In the lab, unstrained CuAlSe2 (I-42d) shows a volume of 21.54 Å³/atom (diffraction). When CuAlSe2 [#84] ((001) in-plane biaxial strain of +1.5%) is calculated with hybrid DFT (HSE06), the mean atomic volume is 29.6 Å3/atom. When CaNi6B4 [#164] is calculated with DFT (r2SCAN), the mean atomic volume is 11.7 Å3/atom. When Lu2ScInO [#123] is calculated with hybrid DFT (HSE06), the mean atomic volume is 19.4 Å3/atom. We ran DFT (r2SCAN) on TiGe3N5 [P3m1] and found that its mean atomic volume is 11.4 Å3/atom. We ran HSEsol on CuAt [#216] and found that its mean atomic volume is 29.4 Å3/atom. We ran DFT (r2SCAN) on La2Pt3Si [Pmm2] and found that its mean atomic volume is 22.4 Å3/atom. We ran DFT (r2SCAN) on VCoB [#189] and found that its mean atomic volume is 9.4 Å3/atom. We ran DFT (r2SCAN) on Co4Pd5 [I4/mmm] and found that its mean atomic volume is 13.3 Å3/atom. We ran DFT (PBEsol) on LaIrPd [Imma] (+4.5% biaxial strain in the (001) plane) and found that its mean atomic volume is 19.3 Å3/atom. We ran DFT (r2SCAN) on SrZn2Bi2 [#12] and found that its mean atomic volume is 29.2 Å3/atom. We ran r2SCAN+rVV10 on Nb3VS8 [R-3m] and found that its mean atomic volume is 19.8 Å3/atom. We ran DFT (r2SCAN) on In2WO3 [P-1] (no spin) and found that its mean atomic volume is 17.8 Å3/atom. When Au2Te2S [#12] is calculated with DFT (r2SCAN), the mean atomic volume is 28.5 Å3/atom. When CaMg2P2O8 [P-3] is calculated with AM05, the mean atomic volume is 13.5 Å3/atom. When W2Nb [#63] ((100) in-plane biaxial strain of -1.2%) is calculated with HISS+SOC, the mean atomic volume is 16.1 Å3/atom. We ran hybrid DFT (HSE06) on Ba2IrAl [#160] and found that its mean atomic volume is 37.3 Å3/atom. When Fe2P3S [Pm] is calculated with DFT (r2SCAN), the mean atomic volume is 13.0 Å3/atom. When Zr3Hf3GeSi2 [#189] is calculated with DFT (r2SCAN), the mean atomic volume is 19.5 Å3/atom. When Be2Hg5Te7 [#160] is calculated with DFT (r2SCAN), the mean atomic volume is 31.8 Å3/atom. When Cs3TaO4 [Pnma] is calculated with DFT (r2SCAN), the mean atomic volume is 25.0 Å3/atom. When GeSnSTe [P4/mmm] is calculated with MACE-MPA-0 (machine-learned potential), the mean atomic volume is 26.5 Å3/atom. We ran SevenNet-l3i5 (machine-learned potential) on Ti2CoCuAl4 [#166] ((11-20) in-plane biaxial strain of +1%) and found that its mean atomic volume is 14.1 Å3/atom. We ran SevenNet-l3i5 (machine-learned potential) on Sr2HfBiO6 [R3] and found that its mean atomic volume is 15.1 Å3/atom. We ran DFT (r2SCAN) on AcHgIn [#12] and found that its mean atomic volume is 29.7 Å3/atom. When CdIn2PbAs4 [#121] is calculated with PET-OMAD-S (machine-learned potential), the mean atomic volume is 28.9 Å3/atom. When CaIrInGa [#36] is calculated with DFT (r2SCAN), the mean atomic volume is 20.7 Å3/atom. We ran DFT (r2SCAN) on Pt2Cu5 [#12] and found that its mean atomic volume is 12.7 Å3/atom. We ran r2SCAN+rVV10 on CsPdScCl6 [#149] and found that its mean atomic volume is 31.3 Å3/atom. When HgIn4Sb4Te [#160] is calculated with DFT (PBEsol), the mean atomic volume is 34.7 Å3/atom. When unstrained InN (P63mc) is measured, the volume is 15.39 Å³/atom (diffraction). When zincblende InN (-1.2% strain applied along the [111] axis) is calculated with DFT-LDA, the mean atomic volume is 15.0 Å3/atom. We ran r2SCAN+rVV10 on CoNi2Ga3 [#123] (at 8 GPa) and found that its mean atomic volume is 11.2 Å3/atom. When NaSr2UF8 [#139] is calculated with r2SCAN+U, the mean atomic volume is 15.7 Å3/atom.